Sr2CoMoO6 (No. 225); PBEsol+DMFT at 600 K; proportion of states on the magnetic ions at the poorer edge of the DMFT band gap, defined as 0 if the gap is absent or set by a broad band 6 %; mean persistent Co moment (DMFT) 2.8 μ_B
CdZnS2 (No. 156), +2% uniaxial strain along [0001]; GGA-PBEsol; lowest Γ-point phonon frequency excluding acoustic modes (imaginary reported as negative) 51.39 1/cm
TlSbO3 (No. 163); optB86b-vdW; net magnetization 0.00 μB per atom
SrMnBi2 (No. 139); GGA-PBE; mass per unit volume 7.68 g/cm^3; energy relative to the most stable decomposition products 120 meV per atom; cohesive energy 2.98 eV/atom; D(EF) 0.24 per eV per atom
BiSbSe2Te (No. 160), +1.2% biaxial strain in the (0001) plane; PBE+D3(BJ); calculated direct gap Eg,dir 0.318 eV; vs experimental value: unstrained BiSbSe2Te (alloy, R-3m): band gap 0.26 eV (5 K, onset of infrared transmittance)
Sr2CrOsO6 (No. 11); r²SCAN+U with spin-orbit coupling; canting angle 0.09 °; weak FM moment per magnetic site 0.005 μ_B
MoO2S (No. 38); HSE; calculated Eg^dir 0.63 eV
AlWRuC (P-6m2); GGA-PBEsol; density of states within about 0.2 eV of the Fermi energy 0.501 states/eV per atom; VRH shear modulus G 102.6 GPa; Young's modulus E in the Hill approximation 271.9 GPa; C11 435.8 GPa; C12 159.5 GPa; C13 166.7 GPa
Ti2SnO5 (No. 14); r²SCAN; heat of formation -2.78 eV/atom
MgReAs2 (No. 160); PET-OMAD-S (machine-learned potential); C11 121.5 GPa; C12 114.2 GPa; C13 43.30 GPa; C33 59.57 GPa; C44 -19.42 GPa
MgPt2Al2 (No. 164); GGA-PBEsol; resistivity of a square wire of width 8 nm at 300 K 21.6 μΩ-cm
shandite Rh3Tl2S2; r²SCAN+rVV10; heat of formation -0.41 eV/atom
NbMoN (P3m1); GGA-PBE; density of states within about 0.2 eV of the Fermi energy 0.626 states/eV per atom; mean carrier speed at the Fermi energy 5.402 10⁵ m/s
Rb2PbSnPo4 (No. 121); r²SCAN+rVV10; net magnetization 0.00 μB per atom
ScInN2 (P4/nmm); GGA-PBEsol; heat of formation -0.96 eV/atom
fluorite-type NiSi2, +3.6% uniaxial strain along [001]; PET-OMat-S (machine-learned potential); volume 13.4 Å^3/atom; vs experimental value: unstrained NiSi2 (Fm-3m): volume 13.17 Å³/atom (diffraction)